Calculated properties

HSE predicts that UB₄H₁₆ in Cmcm, orthorhombic has an electronic permittivity of 3.21, a refractive index of 1.79, a birefringence of 0.041, a reflectance below the gap of 0.080 and an electronic polarisability of 18.0 Å³ per formula unit.

r²SCAN gives InSb₃S₆ in C2/m, monoclinic an electronic permittivity of 12.54.

HSE predicts that K5Pr4Si4O16F in I-4 has an electronic permittivity of 2.98, a refractive index of 1.73, a birefringence of 0.003, a reflectance below the gap of 0.071 and an electronic polarisability of 40.3 Å³ per formula unit.

r²SCAN gives Ba2AlH7 in C2/c an electronic permittivity of 4.00, an ionic permittivity of 6.97, a refractive index of 2.00, a birefringence of 0.051, a reflectance below the gap of 0.111 and an electronic polarisability of 16.8 Å³ per formula unit.

In experiments on YAlO3 (Pnma), the refractive index is 1.96 and the size of the birefringence is 0.017 (single crystal, at 589 nm). In experiments on YAlO3 (orthorhombic distorted perovskite (Pbnm), Pnma), the electronic permittivity is 3.625 (single crystal, along b, 300 K, spectroscopic ellipsometry). HSE gives YAlO3 in R-3c an electronic permittivity of 3.81, a refractive index of 1.95, a birefringence of 0.040, a reflectance below the gap of 0.104 and an electronic polarisability of 5.82 Å³ per formula unit.

HSE gives BaB2Se6 in Cmce an electronic permittivity of 5.39, a refractive index of 2.32, a birefringence of 0.236, a reflectance below the gap of 0.158 and an electronic polarisability of 32.8 Å³ per formula unit.

HSE predicts that PdP₃O₉ in P1̄, triclinic has an electronic permittivity of 2.91, a refractive index of 1.71, a birefringence of 0.161, a reflectance below the gap of 0.068 and an electronic polarisability of 16.9 Å³ per formula unit.